Laboratory data

## V (bcc, Im-3m, 2 atoms per cell, 298 K, X-ray diffraction)
Lab-measured results
volume of the conventional unit cell: 27.63 Å³

## AlP (zincblende, F-43m, 8 atoms per cell)
Lab-measured results
volume of the conventional unit cell: 161 Å³

## TmNiSb (half-Heusler (MgAgAs-type), F-43m, Z = 4)
Lab-measured results
volume of the conventional unit cell: 243.1 Å³

## GaCuO2 (Pna21, 16 atoms per cell, 293 K, synchrotron powder X-ray diffraction)
Lab-measured results
volume of the conventional unit cell: 190.4 Å³

## ZnCu2SnSe4 (I-42m, Z = 2)
Lab-measured results
volume of the conventional unit cell: 369.4 Å³

## Al3Cu2 (P-3m1, Z = 1, powder)
Lab-measured results
volume of the conventional unit cell: 74.38 Å³

## C9H10 (P-1, 76 atoms per cell, 291 K, diffraction)
Lab-measured results
volume of the conventional unit cell: 701 Å³

## LiMn2O4 (Fd-3m, Z = 8, diffraction)
Lab-measured results
volume of the conventional unit cell: 559.5 Å³

## CsMnF4 (P4/n, Z = 4, 293 K, diffraction)
Lab-measured results
volume of the conventional unit cell: 418.9 Å³

## BaFCl (E0_1 type, P4/nmm, Z = 2)
Lab-measured results
volume of the conventional unit cell: 139.3 Å³

## CrSi2 (hexagonal C40, P6222, 9 atoms per cell)
Lab-measured results
volume of the conventional unit cell: 108.1 Å³

## PtSb (NiAs type, P63/mmc, Z = 2, 298 K)
Lab-measured results
volume of the conventional unit cell: 80.81 Å³